Formula & Space group & System & Theory & Remark & Result & measured \\
\hline
HfTa$_{2}$C$_{2}$ & No. 166 & element: Cu & the filling of voids (the only filling that fitted) & - & Cu atoms taken up per formula unit 1 & - \\
Pb$_{5}$S$_{2}$I$_{6}$ & No. 12 & - & r2SCANh & - & theoretical least direct gap 2.65 eV & optical gap 2.0 eV (approximate value, reflection spectra) \\
CaAgVO$_{4}$ & No. 62 & hole-type charge carriers & r2SCAN+SOC & - & Seebeck coefficient at 900 K (doping 1e+18 per cm³) 815 μV/K; Seebeck coefficient at 900 K (doping 1e+19 per cm³) 616 μV/K; Seebeck coefficient at 900 K (doping 1e+20 per cm³) 418 μV/K; Seebeck coefficient at 900 K (doping 1e+21 per cm³) 220 μV/K & - \\
Sr$_{5}$Mo$_{2}$N$_{7}$ & No. 2 & (010) surface, terminated by Sr over N and N, from the bulk band edges & HSE06 hybrid DFT & - & surface ionization energy 2.17 eV & - \\
BaLaMgRuO6 & I-4 & - & r2SCAN meta-GGA & - & distance to the next valence band of its spin 0.27 eV & - \\
AuTiF6 & P-1 & - & r2SCAN+U+rVV10 and HSE06 & - & static permittivity 9.4 & - \\
C$_{9}$H$_{6}$N$_{2}$O$_{3}$ & No. 14 & - & r2SCAN+rVV10 & - & energy of formation -0.03 eV per atom & - \\
calcium carbide & No. 71 & - & r2SCAN meta-GGA & - & electron density of states mass 0.71 m_e; effective density of conduction states at 300 K 1.5e+19 per cm³; distance to the next conduction band 1.28 eV; hole mass 1.2 m_e; hole density of states mass 2.4 m_e; effective density of valence states at 300 K 9.6e+19 per cm³ & - \\
Zr$_{3}$Sn & No. 63 & - & r2SCAN+SOC & - & volume 22.3 Å³ per atom & Zr3Sn (Pm-3n): volume 22.31 Å³/atom (diffraction) \\
InAl$_{2}$P$_{2}$Sb & No. 44 & - & r2SCAN meta-GGA & - & hole mass (harmonic mean over directions) 0.397 m_e; shear modulus (Hill average) 38.78 GPa; Young's modulus (Hill average) 98.28 GPa; Poisson's ratio (Hill average) 0.267; Vickers hardness (empirical estimate) 5.856 GPa & - \\
MgZn2Fe3O8 & R-3m & - & r2SCAN+U & - & plasma frequency 1.49 eV; rms Fermi velocity 1.46 ×10⁵ m/s; resistivity times mean free path 34.7 ×10⁻¹⁶ Ω m²; lowest plasma frequency 0.10 eV; highest plasma frequency 1.82 eV; resistivity times mean free path along best axis 23.2 ×10⁻¹⁶ Ω m² & - \\
c-indium oxide & - & Mg$_{\mathrm{In}}$–C$_{\mathrm{O}}$ pair & PBE0 & C_O–Mg_In(+5) may not be converged & metastable transition level above valence band (+5/+4) 2.63 eV & - \\
NbFeNi$_{2}$ & No. 139 & Ta$_{\mathrm{Nb}}$, on 1 of 9 sublattice sites & PBEsol+DMFT & - & largest lasting moment of a d shell in the paramagnet 1.291 μB; largest instantaneous moment of a d shell 2.092 μB & - \\
MgAs$_{2}$ & No. 98 & - & PET-OMat-S (machine-learned potential) & - & bulk modulus 36 GPa & - \\
Mg$_{2}$TaCo$_{5}$B$_{2}$ & No. 127 & - & r2SCAN meta-GGA & - & volume 11.1 Å³ per atom & - \\
SrP$_{2}$S$_{6}$ & No. 15 & - & r2SCAN+SOC & - & valence spin splitting 0.00 meV; valence spin splitting coefficient α 0.00 eV Å; conduction spin splitting 0.00 meV; conduction spin splitting coefficient α 0.00 eV Å & - \\